Ti2Tb2O5S2 (No. 139) by HSE06 hybrid DFT (remark: 4f levels left out) → calculated least direct gap 1.92 eV, calculated band gap with spin-orbit coupling 1.84 eV
LaCuOS (P4/nmm) by B3LYP → calculated least direct gap 3.21 eV; vs observed: band gap = 3.14 eV (tetragonal, direct)
AgS16AsF6 (No. 15) by HSE06 hybrid DFT → calculated least direct gap 3.66 eV
Al3BiLa2O9 (No. 165) by BEEF-vdW → calculated least direct gap 3.77 eV, calculated band gap with spin-orbit coupling 2.83 eV
MoLi2Br6 (No. 148) by HSE06 hybrid DFT → calculated least direct gap 1.26 eV
BaS3 (No. 113) by HSE06 hybrid DFT → calculated least direct gap 2.47 eV, calculated band gap with spin-orbit coupling 2.45 eV; vs observed: BaS3 (P-421m): optical gap = 2.6 eV (give or take 0.1, at room temperature, from a Tauc plot of transmittance, on a polycrystalline film), band gap = 2.51 eV (nanostructure, diffuse reflectance)
Ba2SrFeN3 (P21/m) by r2SCAN meta-GGA → calculated least direct gap 0.11 eV
IrRuLaBa3O9 (No. 186) by HSE06 hybrid DFT → calculated least direct gap 1.40 eV
AlLiTe2 (No. 122) by HSE06 hybrid DFT → calculated least direct gap 3.08 eV
Sr6MgW4O18 (P1) by HSE06 hybrid DFT → calculated least direct gap 2.05 eV, calculated band gap with spin-orbit coupling 1.93 eV
ScSCl (No. 59) by HSE06 hybrid DFT → calculated least direct gap 3.07 eV
Fr2Se2O5 (No. 8) by HSE06 hybrid DFT → calculated least direct gap 5.08 eV, calculated band gap with spin-orbit coupling 4.90 eV, calculated least direct gap with spin-orbit coupling 5.05 eV